DFT results

When Na2NpO4 (Pbam) is calculated with r2SCAN+U, the volume is 14 Å³ per atom.
We ran r2SCAN+U on BaEuFe₂O₅ (P4/mmm) and found that its volume is 13 Å³ per atom.
When In₂BC₂ (I4/mmm) is calculated with PBEsol, the volume is 13 Å³ per atom.
We ran r2SCAN+rVV10 on Ca₃Ga₂Sb₄ (C2/c) and found that its volume is 29 Å³ per atom.
As measured, Ba (Im-3m) has a volume of 63.44 Å³/atom (300 K, diffraction). We ran OFR2 on hexagonal close-packed barium (initial space group Cmcm) and found that its volume is 62 Å³ per atom.
When SnSi₂Ge₃ (P3m1) is calculated with PBEsol, the volume is 23 Å³ per atom.
When Li2SnI6 (R-3) is calculated with r2SCAN+rVV10+SOC, the volume is 34 Å³ per atom.
When Ba₆N₃Se (P2₁/m) is calculated with r2SCAN+rVV10, the volume is 32 Å³ per atom.
Experiment gives unstrained CdO (Fm-3m) a volume of 12.94 Å³/atom (diffraction). When B1 cadmium oxide ((001)-plane biaxial strain: +0.8%) is calculated with r2SCAN, the volume is 13 Å³ per atom.
We ran r2SCAN on Ag₃Te₂ (Ibam) and found that its volume is 24 Å³ per atom.
When AlMo₂N₅ (P6₃/mmc) is calculated with r2SCAN, the volume is 12 Å³ per atom.
When ZnSe (F-43m) is measured, the volume is 22.76 Å³/atom (diffraction). We ran LDA on zinc selenide (Fm-3m) and found that its volume is 18 Å³ per atom.